Calculated properties

r2SCANh gives Ca2ZnN2 (I4/mmm, no. 139) a computed energy gap of 1.6 eV. When it is measured, the band gap is 1.6 eV (crystalline Ca2ZnN2, powder).

PBE gives Al2Ga2AsSb3 on Ga3InAs4 at +1% strain, cation first (remark: positive if it keeps its carrier in the second material) a valence-band discontinuity ΔEV of -0.390 eV and a ΔEc of 0.344 eV.

WC predicts that zincblende InP (F-43m, no. 216) (+0.75% (111) biaxial strain) has a cell volume per atom of 26 Å^3/atom. Measurements on unstrained InP (F-43m) find a volume of 25.03 Å³/atom (diffraction).

HSE06 predicts that Pb4ZrTi3O12 (I4mm, no. 107) has a cell volume per atom of 14 Å^3/atom.

r2SCAN gives ErCu4Al (Cmmm, no. 65) a mass density of 8.39 g/cm³, a ΔE vs. competing phases of -9 meV per atom and a DOS at the Fermi level of 0.45 per eV per atom.

PET-MAD-S 1.6 (machine-learned potential) gives MgB2 (P6/mmm, no. 191) (at the lattice parameters of YB2) a min. optical phonon freq. at Γ (imag. as negative) of 191.1 1/cm.

G0W0 from r2SCAN predicts that CsSrBi (P4/nmm, no. 129) (start: r²SCAN) has a min. Eg^dir (G0W0, r2SCAN start) of 1.92 eV and a difference between the direct and fundamental band gaps (G0W0 from r2SCAN) of 0.08 eV.

r2SCAN+rVV10 gives GeOS (Cmc2_1, no. 36) a frequency of the softest optical mode at the Brillouin-zone center of 93 1/cm and a highest Γ-point phonon frequency including LO–TO splitting of 921 1/cm.

PBE0 predicts that 4H-SiC (P63mc) (-1.6% biaxial strain in the (0001) plane) has a computed minimum direct band gap of 5.271 eV. Measurements on unstrained SiC (cubic, F-43m) find a smallest direct gap of 6.0 eV (300 K).

PET-OMAD-S (machine-learned potential) gives BaMg2SbAs (C2/m, no. 12) a transverse wave speed cT in a polycrystalline solid of 2.503 km/s and a Debye temperature derived from elastic moduli of 268.7 K.

r2SCAN gives NaCa4Ta3S12 (I-42d, no. 122) a cell volume per atom of 27 Å^3/atom.

PBE predicts that zincblende GaAs (shear strain of +4.5% between the [110] and [001] directions) (remark: without LO-TO splitting) has a highest phonon wavenumber at q = 0 (without LO–TO splitting) of 258 1/cm. In the lab, unstrained GaAs (F-43m) shows a highest zone-centre phonon of 268.2 cm⁻¹ (far-infrared ellipsometry).

r2SCAN predicts that CdZrO3 (R3c, no. 161) has a mass density of 6.43 g/cm³, a ΔE vs. competing phases of 36 meV per atom and a cohesive energy of the solid of 5.77 eV atom⁻¹.

r2SCAN predicts that Nb2RuB6 (P6/mmm) has a cell volume per atom of 9 Å^3/atom.

r2SCAN+rVV10 gives Na3PaTe4 (Cmmm, no. 65) an E_f of -1.1 eV atom⁻¹.

HSE06+D3 gives Li2NbSe2Br (R-3m) an E_f of -1.4 eV atom⁻¹.